DFT results

Crystal & Symmetry & Case & experiment & Functional & Remark & Highest zone-center phonon [cm-1] \\
\hline
Ag$_{2}$Br$_{4}$Zn & No. 82 & - & - & DFT-HSE06 & without LO-TO splitting & 205 \\
AlIrRuTa & No. 47 & - & - & DFT-PBEsol & without LO-TO splitting & 315 \\
magnesium telluride & No. 166 & -1% uniaxial strain along [11-20] & - & r2SCAN+D3(BJ) & without LO-TO splitting & 264 \\
Al$_{3}$AsGaP$_{3}$ & No. 25 & - & - & DFT-r2SCAN & without LO-TO splitting & 464 \\
K$_{2}$MgSe$_{4}$Zn$_{2}$ & No. 12 & - & - & r2SCAN+rVV10 & without LO-TO splitting & 283 \\
Lu3TaO7 & C2221 & - & - & r2SCANh & without LO-TO splitting & 926 \\
Ga$_{2}$LaNi$_{4}$Y & No. 187 & - & - & SevenNet-0 (machine-learned potential) & without LO-TO splitting & 219 \\
In$_{2}$N$_{5}$Sc$_{2}$Y & No. 12 & - & - & DFT-PBEsol & without LO-TO splitting & 575 \\
Li4CaBi2 & R-3m & on the lattice of Li4CaSb2 & - & DFT-PBEsol & without LO-TO splitting & 411 \\
Cu$_{5}$In & No. 12 & -3% biaxial strain in the (001) plane & - & PET-OMat-S (machine-learned potential) & without LO-TO splitting & 234 \\
W2TiC2Si & Cm & - & - & SevenNet-l3i5 (machine-learned potential) & doubtful: it relaxed to a cell whose proportions differ from the given one's by over 8%; without LO-TO splitting & 680 \\
BaHf$_{2}$Mg$_{2}$O$_{7}$ & No. 139 & - & - & DFT-r2SCAN & without LO-TO splitting & 737 \\
Al$_{7}$Mn$_{3}$ & No. 156 & - & - & PET-OMat-S (machine-learned potential) & without LO-TO splitting & 341 \\
beta-vanadium pentoxide & - & +2.4% uniaxial strain along [100], other dimensions held & unstrained V2O5 (P21/m): highest zone-centre phonon 1017 cm⁻¹ (powder, Raman spectroscopy) & r2SCAN+D3(BJ) & without LO-TO splitting & 1100 \\
GeIO$_{6}$Sc & No. 149 & on the lattice of ScPbIO6 & - & WC & without LO-TO splitting & 549 \\
tantalum pentoxide & No. 59 & - & - & r2SCANh & without LO-TO splitting & 1019 \\
Cl$_{6}$Rb$_{3}$Y & No. 148 & - & - & DFT-PBEsol & without LO-TO splitting & 262 \\
C$_{4}$IrSc$_{3}$ & No. 71 & - & - & DFT-r2SCAN & has imaginary modes; without LO-TO splitting & 1088 \\
Pb$_{3}$Sn$_{2}$Te$_{6}$Zn & No. 38 & - & - & PET-OMAD-S (machine-learned potential) & without LO-TO splitting & 133 \\
BaBi$_{2}$S$_{4}$ & No. 166 & - & - & DFT (LDA) & without LO-TO splitting & 266 \\
alpha-bismuth selenide & - & +1.2% uniaxial strain along [11-20] & unstrained Bi2Se3 (rhombohedral tetradymite, R-3m): highest zone-centre phonon 178.2 cm⁻¹ (single crystal, 10 K, Raman scattering) & DFT (LDA) & without LO-TO splitting & 179 \\
TiTa3C4 & Pm-3m & - & - & DFT-r2SCAN & without LO-TO splitting & 630 \\
PdSiTe & No. 216 & - & - & DFT-HSE06 & without LO-TO splitting & 143 \\
aluminum antimonate & No. 63 & - & - & DFT-r2SCAN & without LO-TO splitting & 855 \\
F$_{6}$MnRe & No. 148 & - & - & r2SCAN+U & without LO-TO splitting & 637 \\
Pd$_{3}$PtSc$_{2}$ & No. 166 & - & - & DFT-HSE06 & without LO-TO splitting & 310 \\
BaN$_{2}$Zr & No. 129 & - & - & DFT-PBEsol & without LO-TO splitting & 705 \\
ZnMnO3 & R-3 & - & - & SevenNet-l3i5 (machine-learned potential) & without LO-TO splitting & 617 \\
iodine monobromide & No. 14 & on the lattice of ICl & - & r2SCAN+D3(BJ) & without LO-TO splitting & 227 \\
Ca$_{2}$CoIn$_{4}$Ni & No. 38 & - & - & DFT-PBEsol & without LO-TO splitting & 195 \\
cubic Laves phase Au$_{2}$Pb & - & -1.5% biaxial strain in the (001) plane & - & PET-OMat-S (machine-learned potential) & without LO-TO splitting & 170 \\
Bi$_{2}$GeTe$_{4}$ & No. 160 & - & Bi2GeTe4 (R-3m): highest zone-centre phonon 152 cm⁻¹ (single crystal, 300 K, Raman scattering) & rVV10 & without LO-TO splitting & 164 \\